DFT results

ordered Pd2Al1.5Ga1.5 (P2/m) (1/1 superlattice) was studied in PET-OMat-S (machine-learned potential), where its bulk modulus equals 113 GPa.
Within HISS+SOC, rock-salt HfN (Fm-3m) (+1.2% uniaxial strain along [111]) is found to have a density of states within about 0.2 eV of the Fermi level of 0.246 states/eV per atom, a mean Fermi velocity of 12.81 10⁵ m/s, an energy relative to the unstrained cell of 1.661 meV/atom and a uniaxial stress, positive in tension of 3.959 GPa.
Mg7Al16SnGe8N32 (I-42m) was studied in DD-r2SCANH with spin-orbit coupling, where its calculated band gap equals 1.53 eV.
Within r2SCAN meta-GGA, SrPd6Sn4 (P-6m2) is found to have a mean Bader basin volume (Sr) of 18.8 Å³, a mean Bader basin volume (Pd) of 19.8 Å³ and a mean Bader basin volume (Sn) of 19.6 Å³.
CeThCN (0 0 1) (P4/mmm) was studied in r2SCAN meta-GGA, where its surface energy equals 0.92 J/m².
BaCd3O4 (Cmmm) was studied in DFT-LDA, where its density of states within about 0.2 eV of the Fermi level equals 0.143 states/eV per atom.
Within r2SCAN meta-GGA, La3Mg7Ag4 (C2/m) is found to have an electrons per atom (filled shells, La 5d) of 2.7, a band centre from the Fermi level (filled shells, La 5d) of -1.53 eV, an electrons per atom (filled shells, La 4f) of 0.1, a band centre from the Fermi level (filled shells, La 4f) of -1.13 eV, an electrons per atom (filled shells, Ag 4d) of 9.8 and a band centre from the Fermi level (filled shells, Ag 4d) of -5.24 eV.
Within HSE06 hybrid DFT, Li6NiSc2O7 (P-1) is found to have a calculated least direct gap of 4.43 eV.
Within r2SCAN+rVV10 with HSE06 band edges, N on Te's site in BaAl2Te4 (P4/nbm) (remark: further charges may be stable) is found to have a zero phonon line (electron capture at charge 0) of 1.65 eV, a relaxation energy (electron capture at charge 0) of 1.00 eV, a mean phonon energy (electron capture at charge 0) of 26 meV, a classical barrier to nonradiative capture (electron capture at charge 0) of 0.11 eV, an emission peak if radiative (electron capture at charge 0) of 0.65 eV and an emission width at 300 K (electron capture at charge 0) of 0.56 eV.
Ni3Sn (P63/mmc) was studied in r2SCAN meta-GGA, where its calculated band gap equals 0.00 eV. In experiments on Ni3Sn (P63/mmc), the band gap is 0 eV (metallic, no gap).
A Li interstitial in A-type Y2O3 (Δμ at the growth limit of lowest defect ΔHf) was studied in r2SCAN with HSE06 band edges (remark: further charges may be stable), where its formation energy with Fermi level at valence band top (charge +1) equals -2.75 eV.
La4Pt3Au (Pmm2) was studied in r2SCAN meta-GGA, where its unscreened plasma energy of free electrons equals 4.70 eV, its least unscreened plasma energy over polarisations equals 3.76 eV, its lowest plasmon equals 11.76 eV, its plasmonic quality −ε1/ε2 at 633 nm equals 0.03, its sunlight absorbed by an opaque piece equals 45 % and its daylight through a 10 nm film equals 40 %.
Sr2LaNi9 (R-3m) was studied in r2SCAN meta-GGA, where its magnetisation equals 0.15 T and its spin polarisation at Fermi level equals -44 %.
Within DFT (PBEsol), Li2Ga2Se3Te (C2) (+2% biaxial strain in the (010) plane) is found to have a lowest optical phonon at the zone centre (negative if imaginary) of 60.12 cm⁻¹, a mean electronic relative permittivity of 6.537 and a long-wavelength refractive index (mean over directions) of 2.557.
A Si-on-As substitution in wurtzite InAs (P63mc) (doped with 6.25% silicon) was studied in DFT (PBEsol) (remark: doubtful), where its net spin moment of the cell equals 0.208 μB and its largest spin moment on one atom equals 0.027 μB.
Within HSE06 with spin–orbit coupling, conduction-band electrons in LiB13C2 (Imma) is found to have a highest power factor over relaxation time (300 K) of 10 ×10¹⁰ W/(m K² s), a highest power factor over relaxation time (600 K) of 31 ×10¹⁰ W/(m K² s) and a highest power factor over relaxation time (900 K) of 54 ×10¹⁰ W/(m K² s).
Sc8Sb (I4/mmm) was studied in r2SCAN meta-GGA, where its field gradient Vzz (Sb) equals -3.71 ×10²¹ V/m², its field gradient's asymmetry (Sb) equals 0.00, its quadrupole coupling size (Sb) equals 48.8 MHz and its highest NQR line (Sb) equals 14.6 MHz.
Within r2SCAN meta-GGA, Y3Tl5 (Cmcm) is found to have a mean Bader charge (Y) of 1.58 e and a mean Bader charge (Tl) of -0.95 e.
Within r2SCAN shifted to the HSE06 gap, Zn3Al2SeS5 (R3) is found to have a refractive index at 589 nm (across c) of 2.33 and a refractive index at 589 nm (along c) of 2.35.
Within r2SCAN meta-GGA, SrPdSn2 (Cmcm) is found to have a mean Bader charge (Sr) of 1.37 e, a mean Bader charge (Pd) of -0.96 e and a mean Bader charge (Sn) of -0.20 e.
Nb2VS4 (P-31m) was studied in r2SCAN+rVV10, where its energy of formation equals -1.38 eV per atom.
Ti2Ta2Ru2Co3Ni3 (Cm) was studied in HSE06 hybrid DFT, where its density of states within about 0.4 eV of the Fermi level equals 0.779 states/eV per atom.
Fe3Te4 (R-3) was studied in r2SCAN meta-GGA, where its nearest neighbours (Fe–Fe) equals 2.48 Å and its nearest neighbours (Fe–Te) equals 2.61 Å.
Within r2SCAN+rVV10, In2NpF4 (P-1) is found to have a states at Fermi level with spin-orbit coupling of 0.43 per eV per atom.
Fe2PtNi9 (P4/mmm) was studied in EAM (force field), where its bulk modulus equals 176 GPa.
Sr2UNpS6 (P21/c) was studied in r2SCAN+rVV10 shifted to the HSE06 gap, where its refractive index at 589 nm (perpendicular to the ab plane) equals 2.79, its refractive index at 589 nm (along a) equals 2.95 and its refractive index at 589 nm (along b) equals 3.00.
SrMgPdGe2 (I-4m2) was studied in r2SCAN meta-GGA, where its shear modulus equals 44.6 GPa, its Young's modulus equals 111 GPa, its Poisson ratio equals 0.24, its density equals 5.81 g/cm³, its hydrostatic bulk modulus equals 71.8 GPa and its universal anisotropy index equals 0.10.
Within DFT (PBEsol), ZnIn2SnO6 (R3) (uniaxial strain ∥ [0001]: +1.2%) is found to have a calculated smallest direct gap of 1.228 eV.
Within r2SCAN+rVV10, C20H26N4NiO8 (P-1) is found to have a distance to the next valence band of 0.34 eV.
KPt4B4 (I4/m) was studied in r2SCAN meta-GGA, where its resistivity times mean free path along worst axis equals 19.3 ×10⁻¹⁶ Ω m².
Within rVV10, BiInSb2S6 (Cm) (remark: doubtful) is found to have a hole mass (harmonic mean over directions) of 0.638 m_e.
Within PET-MAD-S 1.6+D3(BJ) (machine-learned potential), gamma-TaNO (uniaxial strain ∥ [001]: -3%) is found to have a volume of 13.2 Å³ per atom. In experiments on unstrained TaNO (C2/m), the volume is 13.51 Å³/atom (diffraction).